compound & symmetry & system & lab value & theory & result \\
\hline
Ca3Cr3(PO4)4 & P-1 & - & - & r2SCAN+U & net moment 0.2 μB per atom \\
C2H8Cl2N4NiS2 & Cc, #9 & - & - & r2SCAN+rVV10 & gap slope with pressure -55.8 meV/GPa; calculated gap slope with log volume 0.82 eV; calculated least direct gap slope with log volume 0.86 eV; log moment slope with log volume 0.02; hydrostatic bulk modulus 14.6 GPa \\
Ta2AlC MAX phase & P63/mmc, #194 & - & - & MS-PBEl & volume 14 Å³ per atom \\
PdCuAu2 & P4/mmm & - & - & r²SCAN & elastic constant (C11) 199 GPa; elastic constant (C12) 145 GPa; elastic constant (C13) 148 GPa; elastic constant (C33) 192 GPa; elastic constant (C44) 56.0 GPa; elastic constant (C66) 53.2 GPa \\
LaCuTeS & P21/c, #14 & - & - & r²SCAN & rms displacement at 298 K (Te, a) 0.090 Å; rms displacement at 298 K (Te, b) 0.087 Å; rms displacement at 298 K (Te, c) 0.099 Å; rms displacement at 298 K (S, a) 0.092 Å; rms displacement at 298 K (S, b) 0.087 Å; rms displacement at 298 K (S, c) 0.091 Å \\
C16H11N3 & P-1 & - & - & HSE06+D3 & calculated band gap 2.6 eV \\
Hf2Ta2Ir & I4/mmm, #139 & - & - & r²SCAN & volume 18 Å³ per atom \\
Ga3AlN4 & Pm & - & - & r²SCAN & bulk modulus 201 GPa \\
Tb2B2C3 & Cmmm, #65 & - & - & r²SCAN & interband ε2 (0.5 eV) 27; interband ε2 (0.75 eV) 21; interband ε2 (1 eV) 19; interband ε2 (1.25 eV) 19; interband ε2 (1.5 eV) 18; interband ε2 (2 eV) 19 \\
Ac2UO6 & Immm, #71 & - & - & r2SCAN shifted to the HSE06 gap & onset of direct absorption at 1 per μm 3.42 eV; calculated onset above band gap 0.31 eV; onset of direct absorption at 10 per μm 3.83 eV; direct absorption at 589 nm 0.00 per μm; efficiency of an ideal solar cell 0.5 μm thick by direct absorption 1.6 % \\
La8Ge3Se5 & R-3m & - & - & PET-OMat-S (machine-learned potential) & volume 30 Å³ per atom \\
AuCrO2 & R-3m, #166 & - & - & r2SCAN+U & energy of formation -1.6 eV per atom \\
K2Al(CO3)(PO4) & P21/m, #11 & - & - & r2SCAN shifted to the HSE06 gap & refractive index at 589 nm (along b) 1.50; refractive index at 589 nm (at 13° from a) 1.54; refractive index at 589 nm (at 11° from c) 1.57 \\
CsCeP2S6 & P21/c & - & - & r2SCAN+rVV10 & elastic constant (C44) 19.8 GPa; elastic constant (C55) 9.5 GPa; elastic constant (C66) 7.6 GPa; elastic constant (C15) 0.8 GPa; elastic constant (C25) -2.5 GPa; elastic constant (C35) -1.6 GPa \\
RbNb(AsO4)2 & C2/m, #12 & - & - & HSE & calculated band gap 4.1 eV \\
TlScSe2 & R-3m, #166 & - & - & r²SCAN & volume 26 Å³ per atom \\
ZrPd4Zn2In & P4/mmm & - & - & r²SCAN & wavelength (dip in reflectance) 600 nm; reflectance (dip in reflectance) 39 % \\
Pm-3m ScPt(110) on I222 Ag2BaSnSe4(010) & - & - & - & r2SCAN+rVV10 & shortest distance across 2.53 Å; interface dipole -0.798 eV \\
ScPd2Ga2 & P-3m1 & - & - & GGA-PBEsol & density of states within about 0.2 eV of the Fermi level 0.323 states/eV per atom; shear modulus (Hill average) 31.38 GPa; Young's modulus (Hill average) 86.56 GPa; elastic constant C11 171.8 GPa; elastic constant C12 74.15 GPa; elastic constant C13 87.39 GPa \\
Y2AuCuGe2 & P3m1, #156 & - & - & PET-OMAD-S (machine-learned potential) & bulk modulus 97 GPa \\
Al3Y2GaN6 & P-6m2, #187 & - & - & r²SCAN & density 4.446 g/cm³; mean distance to the nearest neighbour 2.040 Å; lattice constant a 3.669 Å; lattice constant c 13.21 Å; mean distance from the Al site to its 5 nearest neighbours 2.152 Å \\
cubic dimagnesium silicide & - & mobile electrons & - & HSE06 + SOC & Seebeck coefficient at 900 K (doping 1e+18 per cm³) -82 μV/K; Seebeck coefficient at 900 K (doping 1e+19 per cm³) -315 μV/K; Seebeck coefficient at 900 K (doping 1e+20 per cm³) -237 μV/K; Seebeck coefficient at 900 K (doping 1e+21 per cm³) -109 μV/K \\
Zr6RhSn & Pm-3, #200 & - & - & rVV10 & density of states within about 0.4 eV of the Fermi level 1.160 states/eV per atom \\
botallackite (dicopper chloride trihydroxide) & - & - & - & r2SCAN+rVV10 & nearest neighbours (O–H) 0.97 Å; nearest neighbours (Cu–O) 1.91 Å; nearest neighbours (H–Cl) 2.24 Å \\
RhTi4S8 & C2/m, #12 & - & - & r²SCAN & magnetisation 0.025 T; spin polarisation at Fermi level -19 % \\
γ-YPS & - & - & - & GW (G0W0 from r2SCAN) & calculated least direct gap 7.86 eV; quasiparticle weight at valence top 0.79; quasiparticle weight at conduction bottom 0.86; calculated band gap with spin-orbit coupling 7.77 eV; calculated least direct gap with spin-orbit coupling 7.86 eV \\
CaS (calcium monosulfide) & P63/mmc, #194 & +0.5% uniaxial deformation along [11-20] & unstrained CaS (Fm-3m): volume 23.03 Å³/atom (diffraction) & GGA-PBEsol & volume 23 Å³ per atom \\
CaTiTeO6 & P312, #149 & Li-for-Ca substitution & - & r2SCAN with HSE06 band edges & unpaired electrons (charge +2) 1; unpaired electrons (charge +1) 0.00; unpaired electrons (charge 0) 1; unpaired electrons (charge -1) 0.00 \\
PtSeTe & C2/m, #12 & - & - & r2SCAN+rVV10 & bulk modulus 51 GPa \\
ScZrRhCu & F-43m & +2.25% biaxial strain in the (001) plane, other dimensions held & - & HISS & calculated band gap 0.0 eV \\
SnGe2 & P-3m1, #164 & -0.5% (0001) biaxial strain & - & PET-OMat-S (machine-learned potential) & volume 28 Å³ per atom \\
C7H8BrNO2 & P21/c, #14 & - & - & r2SCAN+rVV10 shifted to the HSE06 gap & refractive index at 589 nm (along b) 1.72; refractive index at 589 nm (at 27° from a) 1.79; refractive index at 589 nm (at 20° from c) 1.93 \\